Simulation summary

- Rb4SnPb3Br12 [I4/m]: hybrid DFT (HSE06) volume per atom 39 A^3/atom
- MnIr3 [P4/mmm]: hybrid DFT (HSE06) (remark: not the ground state) volume per atom 14 A^3/atom
- AmPN3 [C2221]: DFT (r2SCAN) volume per atom 13 A^3/atom
- KPbPaS4 [Imma]: r2SCAN+rVV10 volume per atom 31 A^3/atom
- Hf12C8Sb9 [R-3m]: DFT (r2SCAN) volume per atom 19 A^3/atom
- BiO2 [I41/amd]: DFT (LDA) volume per atom 18 A^3/atom [measured: BiO2 (P21/m): volume 23.80 Å³/atom (298 K, diffraction)]
- Pd3Ge [Pmmn]: DFT-PBEsol volume per atom 14 A^3/atom
- RhPt2Al2 [Cmmm]: PET-OMat-S (machine-learned potential) volume per atom 15 A^3/atom
- Sc4Te3Se [Cmmm]: DFT (r2SCAN) volume per atom 24 A^3/atom
- VIrB3 [Cmcm]: DFT (r2SCAN) volume per atom 9 A^3/atom
- Na2NiCuAs2 [P-6m2]: hybrid DFT (HSE06) volume per atom 20 A^3/atom
- YSnS [P4/nmm]: DFT (r2SCAN) volume per atom 24 A^3/atom
- Ca3Ga2As4 [C2/c]: DFT (LDA) volume per atom 23 A^3/atom
- AuCuIn4 [P4/mmm]: BLYP volume per atom 26 A^3/atom
- Hf4TaN5 [I4/m]: DFT (r2SCAN) volume per atom 11 A^3/atom
- ordered Cs0.5Rb0.5ZnSb [P-3m1]: DFT-PBEsol volume per atom 34 A^3/atom